formula	symmetry	system	theory	remark	highest zone-center phonon [cm⁻¹]	experimental value
rhombohedral Pt3Te8	R-3	-	MACE-MPA-0 (machine-learned potential)	without LO-TO splitting	139	-
hexagonal In2MgP2	P6_3/mmc	-	PBEsol	without LO-TO splitting	285	-
rhombohedral LiNbO6Sc2	R3	(0001)-plane biaxial strain: +4.5%	PBEsol	without LO-TO splitting	683	-
monoclinic F5FeK2	C2/m	-	r2SCAN+U	without LO-TO splitting	555	-
columbite-type MgNb2O6	-	-	r²SCAN	without LO-TO splitting	907	MgNb2O6 (Pbcn): highest zone-centre phonon 906.8 cm⁻¹ (powder, doped, Raman)
rhombohedral Se2Sn	R-3m	pressurized to 6 GPa	vdW-DF-cx	without LO-TO splitting	255	-
L12 MnPt3	-	(111)-plane biaxial strain: +2%	r²SCAN	without LO-TO splitting	207	-
rhombohedral BrHILa	R3m	pressurized to 0.5 GPa	rVV10	without LO-TO splitting	947	-
AgRhS2	R3m	-	SOGGA	without LO-TO splitting	393	-
cubic IrSbV	F-43m	pressurized to 2.5 GPa	CHGNet 0.3.0 (machine-learned potential)	without LO-TO splitting	133	-
tetragonal Ga2GeSe	I-42d	-	PBEsol	without LO-TO splitting	289	-
orthorhombic CF2GdKO3	Fddd	-	r²SCAN	without LO-TO splitting	1508	-
alpha-ThSi2-type LaSi2	-	-	PBEsol	without LO-TO splitting	420	-
tetragonal BaCu2O2	I4_1/amd	shear strain of +2.25% between the [001] and [100] directions	PBEsol	without LO-TO splitting	611	-
AgHgSI	P212121	-	r2SCAN+rVV10	without LO-TO splitting	349	-
monoclinic Au2Bi2CsK3	Pm	-	r²SCAN	without LO-TO splitting	150	-
rhombohedral Al2Ti3	R-3m	-	PBEsol	without LO-TO splitting	348	-
tetragonal F13Sb4Tl	I-4	-	r²SCAN	without LO-TO splitting	577	-
tetragonal InPdTiZr	P4mm	-	PET-MAD-S 1.6 (machine-learned potential)	without LO-TO splitting	206	-
SbAl3P4	P3m1	-	r²SCAN	without LO-TO splitting	450	-
hexagonal B6CrV2	P6/mmm	-	PBEsol	without LO-TO splitting	1012	-
cubic CaF2	Fm-3m	-	PET-OMAD, harmonic, on a structure that the potential relaxed and DFT didn't	without LO-TO splitting	317	highest zone-centre phonon 320 cm⁻¹ (fluorite, Raman spectroscopy)
monoclinic Bi2SSb2SeTe4	P2/m	-	LDA	without LO-TO splitting	183	-
tetragonal Ga2InLaPd	I-4m2	-	PBEsol	without LO-TO splitting	234	-